Simulation summary

Compound; Space group; Case; Method; Remark; Result; measured
NaAlSe2; I-42d, no. 122; -; MACE-MPA-0+D3(BJ) (machine-learned potential); -; "single-crystal elastic constant C11 80.08 GPa; single-crystal elastic constant C12 30.20 GPa; single-crystal elastic constant C13 27.61 GPa; single-crystal elastic constant C33 26.72 GPa; single-crystal elastic constant C44 18.27 GPa; maximum zone-centre phonon frequency ω_max of the modelled cell 376.5 cm^-1"; -
AgBSi4N4; P-43m, no. 215; -; DFT-PBEsol; doubtful: the cell is unstable against strain in DFT; "single-crystal elastic constant C11 35.14 GPa; single-crystal elastic constant C12 36.59 GPa; single-crystal elastic constant C44 -13.44 GPa"; -
titanium orthosilicate (TiSiO4); I-4, no. 82; -; MACE-MPA-0 (machine-learned potential); -; "single-crystal elastic constant C11 46.64 GPa; single-crystal elastic constant C12 -20.13 GPa; single-crystal elastic constant C13 9.12 GPa; single-crystal elastic constant C33 48.23 GPa; single-crystal elastic constant C44 -0.08 GPa"; -
TaW2Al; Fm-3m, no. 225; -; PET-OMat-S (machine-learned potential); -; "single-crystal elastic constant C11 204.6 GPa; single-crystal elastic constant C12 206.2 GPa; single-crystal elastic constant C44 112.1 GPa"; -
CaCd2Ag2; I4/mmm, no. 139; -; PET-OMat-S (machine-learned potential); -; "single-crystal elastic constant C11 37.40 GPa; single-crystal elastic constant C12 50.28 GPa; single-crystal elastic constant C13 47.42 GPa; single-crystal elastic constant C33 76.77 GPa; single-crystal elastic constant C44 15.90 GPa"; -
rock-salt barium oxide; -; -; DFT-r2SCAN; -; "single-crystal elastic constant C11 131 GPa; single-crystal elastic constant C12 48.1 GPa; single-crystal elastic constant C13 48.1 GPa; single-crystal elastic constant C33 131 GPa; single-crystal elastic constant C44 34.6 GPa; single-crystal elastic constant C66 34.6 GPa"; C11 125.7 GPa (single crystal, 293 K, ultrasonic), C12 50 GPa (experimental value quoted from Madelung's handbook), C44 35.5 GPa (single crystal, 293 K, ultrasonic)
hcp zinc; -; -; BEEF-vdW; -; "single-crystal elastic constant C11 158 GPa; single-crystal elastic constant C12 38.0 GPa"; C11 163.68 GPa (single crystal, 295 K), C12 34.2 GPa (hcp)
BaMgO2; P4/nmm, no. 129; -; MACE-MPA-0 (machine-learned potential); doubtful: the cell is unstable against strain in DFT; "single-crystal elastic constant C11 87.99 GPa; single-crystal elastic constant C12 152.5 GPa; single-crystal elastic constant C13 37.91 GPa; single-crystal elastic constant C33 150.5 GPa; single-crystal elastic constant C44 35.25 GPa"; -
YCu5Te; P4/mmm, no. 123; -; PET-OMat-S (machine-learned potential); -; "single-crystal elastic constant C11 73.18 GPa; single-crystal elastic constant C12 74.83 GPa; single-crystal elastic constant C13 65.46 GPa; single-crystal elastic constant C33 128.7 GPa; single-crystal elastic constant C44 -19.74 GPa"; -
AgCd5; I4/mcm; -; DFT-PBEsol; doubtful: the cell is unstable against strain in DFT; "single-crystal elastic constant C11 60.82 GPa; single-crystal elastic constant C12 78.26 GPa; single-crystal elastic constant C13 40.91 GPa; single-crystal elastic constant C33 141.2 GPa; single-crystal elastic constant C44 23.26 GPa"; -
MoAl2; I4/mmm; on the lattice of CoAl2; DFT (LDA); doubtful: differences from other cells or methods may come from unequal k-meshes, smearings or other settings; "single-crystal elastic constant C11 251.3 GPa; single-crystal elastic constant C12 410.5 GPa; single-crystal elastic constant C13 269.0 GPa; single-crystal elastic constant C33 434.7 GPa; single-crystal elastic constant C44 150.2 GPa"; -
C15 TaV2; Fd-3m; -; PBE0; from a calculation that gave no moduli; "single-crystal elastic constant C11 256 GPa; single-crystal elastic constant C12 211 GPa; single-crystal elastic constant C13 211 GPa; single-crystal elastic constant C33 256 GPa; single-crystal elastic constant C44 -11.5 GPa; single-crystal elastic constant C66 -11.5 GPa"; -
sodium borohydride (NaBH4); P42/nmc, no. 137; -; BLYP; in the model cell's axes, which needn't be the real crystal's; "single-crystal elastic constant C11 30.3 GPa; single-crystal elastic constant C12 4.7 GPa; single-crystal elastic constant C13 12.7 GPa; single-crystal elastic constant C33 33.9 GPa; single-crystal elastic constant C44 8.1 GPa; single-crystal elastic constant C66 2.9 GPa"; -